Calculated properties

[r2SCAN] TbPdAs (Pnma): C44 = 59.6 GPa, C55 = 48.2 GPa, C66 = 66.0 GPa
[r2SCAN+rVV10] In7Te10 (R32): occupied Te 5p band centre relative to the VBM = -2.24 eV
[r2SCAN] SnFe (Pmma): resistivity–mean free path product along the worst axis = 17.5 ×10⁻¹⁶ Ω m², current spin polarisation P = 57 %
[r2SCAN] 6H-ZnS, external pressure of 1.5 GPa (remark: without LO-TO splitting): highest optical phonon frequency at Γ = 349 1/cm; vs lab value: ZnS (F-43m) at ambient pressure: highest zone-centre phonon = 276.9 cm⁻¹ (inelastic neutron scattering at room temperature)
[HSE06+SOC] CaNbO2N (Pmc21), electrons: Seebeck coefficient (1e+18 cm⁻³ doping, 900 K) = -767 μV/K, Seebeck coefficient (1e+19 cm⁻³ doping, 900 K) = -568 μV/K, Seebeck coefficient (1e+20 cm⁻³ doping, 900 K) = -371 μV/K, Seebeck coefficient (1e+21 cm⁻³ doping, 900 K) = -178 μV/K
[r2SCAN with HSE06 band edges] Sc2SrO4 (Pnma), scandium vacancy defect, 4c position, (x, y, z) = (0.07, 0.25, 0.39) (remark: further charges may be stable): charge-state transition level (3-/2-) referenced to the VBM = 1.97 eV, charge-state transition level (3-/2-) under the CBM = 3.18 eV
[r2SCAN] MgLa2SiO6 (R-3): frequency of the strongest IR mode = 181 1/cm, IR intensity of the most intense mode = 2142 km/mol, ΣI_IR = 9034 km/mol, highest infrared-active longitudinal optical mode frequency = 757 1/cm
[r2SCAN+rVV10] PaOCl (R-3m): net magnetic moment μ = 0.00 μ_B/atom
[r2SCAN+SOC] V2TiSrO8 (C2/m), holes: Seebeck coefficient (1e+18 cm⁻³ doping, 900 K) = 774 μV/K, Seebeck coefficient (1e+19 cm⁻³ doping, 900 K) = 575 μV/K, Seebeck coefficient (1e+20 cm⁻³ doping, 900 K) = 378 μV/K, Seebeck coefficient (1e+21 cm⁻³ doping, 900 K) = 187 μV/K
[r2SCAN] HgNiYSi2 (I-4m2) (remark: without LO-TO splitting): highest optical phonon frequency at Γ = 477 1/cm
[r2SCAN+rVV10] GdV3O9 (C2/c): bulk modulus B_0 = 24 GPa
[r2SCAN+SOC] ZnCaOS (P63mc), holes: Seebeck coefficient (1e+18 cm⁻³ doping, 900 K) = 723 μV/K, Seebeck coefficient (1e+19 cm⁻³ doping, 900 K) = 525 μV/K, Seebeck coefficient (1e+20 cm⁻³ doping, 900 K) = 329 μV/K, Seebeck coefficient (1e+21 cm⁻³ doping, 900 K) = 154 μV/K